Computed values

## hexagonal β-CuCNS, +5.4% shear strain between [0001] and [1-100]
DD-r²SCANH results
theoretical energy gap: 3.84 eV
lab value: unstrained CuCNS (P63mc): band gap = 3.6 eV

## FeSbO4 (I41md)
PBEsol+DMFT results
largest persistent d-electron local moment in the paramagnet: 4.693 μB
largest instantaneous d-electron local moment: 4.722 μB

## cubic InZr$_{6}$Mg (Pm-3, No. 200)
DFT-r2SCAN results
density of states at the Fermi level: 0.43 per eV per atom

## RuAuAl2 (P4/mmm)
DFT-r2SCAN results
mean Bader effective charge Q$_{B}$ of Ru: -2.27 e
mean Bader effective charge Q$_{B}$ of Au: -1.76 e
mean Bader effective charge Q$_{B}$ of Al: 2.02 e

## tetragonal Pt$_{9}$ScSb$_{2}$ (P4/mmm, No. 123)
DFT-r2SCAN results
interband imaginary permittivity ε″ at 3 eV: 23
interband imaginary permittivity ε″ at 5 eV: 9.3

## monoclinic HgCs$_{2}$Po$_{2}$ (C2/m, No. 12)
EV93 results
one-third of the trace of the high-frequency dielectric tensor: 5.382
n$_{avg}$ (long-wavelength limit, mean over directions): 2.320

## rhombohedral Sc$_{2}$Th (R-3m, No. 166)
DFT-r2SCAN results
R at λ = 450 nm: 69 %
R at λ = 550 nm: 69 %
R at λ = 633 nm: 64 %
R at λ = 650 nm: 63 %

## trigonal AmSc$_{2}$Ba$_{3}$O$_{9}$ (P-3m1, No. 164)
DFT-HSE06 results
theoretical E$_{g}$^dir: 1.71 eV

## tetragonal strontium tin oxide (I4/mcm, No. 140), Sn self-interstitial (Sn$_{i}$)
DFT-HSE06 results
remark: further charges may be stable
charge-state transition level (2+/4+) referenced to the VBM: 2.15 eV
charge-state transition level (2+/4+) under the CBM: 1.33 eV
charge-state transition level (+/2+) referenced to the VBM: 3.43 eV
charge-state transition level (+/2+) under the CBM: 0.05 eV
charge-state transition level (0/+) referenced to the VBM: 3.47 eV
charge-state transition level (0/+) under the CBM: 0.01 eV

## orthorhombic NbTl$_{2}$KS$_{4}$ (Pmn2$_{1}$, No. 31)
r²SCAN+rVV10 results
average Bader volume per K atom: 22.6 Å^3
average Bader volume per Tl atom: 32.5 Å^3
average Bader volume per Nb atom: 14.7 Å^3
average Bader volume per S atom: 36.2 Å^3

## trigonal ordered Cs$_{0.5}$Li$_{1.5}$TiF$_{6}$ (P312, No. 149)
DFT-HSE06 results
theoretical E$_{g}$^dir: 6.57 eV

## Y4SiAsSe2 (P2/m)
DFT-r2SCAN results
Y 4d PDOS per atom integrated over occupied states: 2.0
Si 3p PDOS per atom integrated over occupied states: 3.3
Si 3p-band center vs. E$_{F}$ (occupied states): -1.90 eV
As 4s PDOS per atom integrated over occupied states: 1.5
As 4s-band center vs. E$_{F}$ (occupied states): -11.27 eV
As 4p PDOS per atom integrated over occupied states: 4.0

## KCo2ScF8 (C2/m)
r²SCAN+U results
ΔE$_{hull}$: 96 meV per atom
crystallographic density D$_{x}$: 3.34 g/cm3

## monoclinic lithium trihydrogen selenite (Pc, No. 7)
DFT-r2SCAN results
Kurtz–Perry effective second-harmonic generation coefficient d$_{KP}$: 0.73 pm/V
d$_{max}$ for E(2ω) ∥ E(ω): 1.62 pm/V
Miller coefficient: 0.095 pm/V

## B–N glass (69 at.% B and 31 at.% N, ρ = 2.935 g/cm³)
r²SCAN+rVV10 results
remark: a learned potential made the glass; this method failed its lab check; its conductivities tend to be low
Allen–Feldman thermal conductivity κ$_{AF}$ at room temperature: 2.13 W/mK
D$_{th}$ at room temperature: 0.815 mm²/s

## BaScSe2F (P4/mmm), at 300 K
DFT-r2SCAN results
cubic anharmonicity of the forces at classical thermal amplitudes as a percentage of the harmonic term: 19
Γ$_{4ph}$ as a percentage of Γ$_{total}$ for heat-carrying phonons: 12
wave-like tunneling share of κ$_{L}$ in percent: 4

## cubic AlRhFeTi (F-43m, No. 216)
r²SCAN+SOC results
VB split-off energy: 0.031 eV
SOC-induced valence-band spin splitting: 0.00 meV
spin splitting Δ$_{CB}$: 0.00 meV

## Ag9Li (Pmmm)
PET-MAD-S 1.6 (machine-learned potential) results
remark: without LO-TO splitting
highest-frequency Γ mode without LO–TO splitting: 303 1/cm

## trigonal Ti$_{2}$HfSr$_{3}$O$_{9}$ (P-3m1, No. 164), (01-11)-oriented surface, top layer HfTi$_{2}$O$_{6}$, then Sr$_{3}$O$_{3}$, from the bulk band edges
DFT-HSE06 results
E$_{vac}$ − E$_{CBM}$: 2.94 eV

## cubic Ru$_{6}$Hf$_{2}$B (Fm-3m, No. 225)
DFT-r2SCAN results
elastic stiffness C11: 364 GPa
elastic stiffness C12: 206 GPa
elastic stiffness C44: 132 GPa

## tetragonal CuCaBN (P4/nmm, No. 129)
DFT-r2SCAN results
density of states at the Fermi level: 0.23 per eV per atom

## monoclinic CuSc$_{3}$Ge$_{3}$ (C2/m, No. 12)
anisotropic Eliashberg theory in r²SCAN results
anisotropic Migdal–Eliashberg critical temperature T$_{c}$ (r²SCAN, SOC-corrected where applicable): 0.0 K

## BaYFe4O7 (P21)
r²SCAN+U results
B$_{0}$: 117 GPa

## I-copper(I) tetrathiomolybdate, at 300 K
r²SCAN+rVV10 results
κ$_{ph}$: 7.0 W/mK
monoisotopic lattice thermal conductivity: 7.1 W/mK
phonon thermal conductivity for a grain size of 100 nm: 4.7 W/mK
lattice component of thermal diffusivity: 4.0 mm²/s
isochoric heat capacity Cv: 1.76 MJ/(m³ K)
heat-capacity-weighted relative anharmonic linewidth (% of phonon frequency): 1.4

## KBrO4 (Pnma)
DFT-r2SCAN results
Br quadrupolar coupling magnitude: 7.05 MHz
highest ν$_{NQR}$(Br): 3.59 MHz

## orthorhombic GaAu$_{4}$Ag$_{2}$ (Cmmm, No. 65)
DFT-r2SCAN results
ρ × λ (worst axis): 19.8 ×10⁻¹⁶ Ω m²

## monoclinic manganese iron cyclotetraphosphate (C2/c, No. 15)
r²SCAN+U results
c$_{V}$(298 K): 0.671 kJ/(kg K)

## Mg4Rh5Zn (P4/mmm)
DFT-r2SCAN results
electric field gradient (EFG) V$_{zz}$ at zinc nuclei: -0.23 ×10²¹ V/m²
asymmetry parameter of the electric field gradient at Zn: 0.00
Zn quadrupolar coupling magnitude: 0.686 MHz
highest ν$_{NQR}$(Zn): 0.206 MHz

## Hf4AlGeN2 (P-6m2)
DFT-r2SCAN results
electric field gradient (EFG) V$_{zz}$ at aluminum nuclei: -4.47 ×10²¹ V/m²
asymmetry parameter of the electric field gradient at Al: 0.00
Al quadrupolar coupling magnitude: 15.9 MHz
highest ν$_{NQR}$(Al): 4.76 MHz
electric field gradient (EFG) V$_{zz}$ at germanium nuclei: -16.7 ×10²¹ V/m²
asymmetry parameter of the electric field gradient at Ge: 0.00

## trigonal NpKCl$_{6}$ (P-31c, No. 163)
r²SCAN+rVV10 shifted to the HSE06 gap results
RI at 589 nm (polarization ⊥ c): 1.88
refractive index along the c axis at 589 nm: 1.85

## Tl2LaTbSe4 (P2/m)
r²SCAN+rVV10 shifted to the HSE06 gap results
remark: 4f levels left out
theoretical energy difference ΔE (absorption onset minus band gap): 0.98 eV
direct-transition absorption onset at α = 10 × 10⁴ cm⁻¹: 3.43 eV
direct-transition absorption coefficient α(589 nm): 0.017 per μm
ideal solar conversion efficiency of a 0.5 micron thick PV cell without phonon-assisted absorption: 5.8 %

## CaMn2Bi2 (P21/m)
DFT-r2SCAN results
maximum spin moment within an atomic sphere: 4.36 μB
lab value: CaMn2Bi2 (trigonal CaAl2Si2-type, P-3m1): ordered moment = 3.85 μB (for Mn, neutron diffraction)